FeCl3 (R-3c); r²SCAN+rVV10; volume: 20.8 Å³/atom; vs expt.: FeCl3 (R-3): volume 23.04 Å³/atom (diffraction)
TaWVRu (F-43m); AM05; volume: 14.8 Å³/atom
Nb2BAs (P63/mmc); PBEsol; volume: 14.5 Å³/atom
W4S3Se4Te (Cm); rev-vdW-DF2; volume: 20.3 Å³/atom
ordered Sn0.125Si0.375Ge0.5 (Cm), +0.8% biaxial strain in the (001) plane; GFN1-xTB (tight binding); volume: 24.3 Å³/atom
La3Pd3AsP2 (P63/mmc); r2SCAN; volume: 21.6 Å³/atom
Mo2SrBaO8 (I-4); LDA; volume: 14.8 Å³/atom
InPtLuLi (F-43m); PBEsol; volume: 18.1 Å³/atom